Simulation summary

## CaSnO3 (R-3)
HSE results
calculated smallest direct gap: 5.098 eV

## SnCd2Zn3Te6 (P3m1, trigonal)
r²SCAN results
calculated smallest direct gap: 1.237 eV

## coronene (C24H12), external pressure of 2 GPa
HSE06+D3 results
calculated smallest direct gap: 3.100 eV
measured: C24H12 (P21/c): optical gap 2.8 eV (film, 100 nm, electron energy-loss spectroscopy)

## NaICl2 (C2/c, monoclinic), (001) biaxial strain, ε∥ = +2%, ε⊥ = 0
PBE0 results
calculated smallest direct gap: 3.454 eV
total energy per atom referenced to zero strain: 2.138 meV/atom
mean in-plane normal stress in the tension-positive convention: 0.501 GPa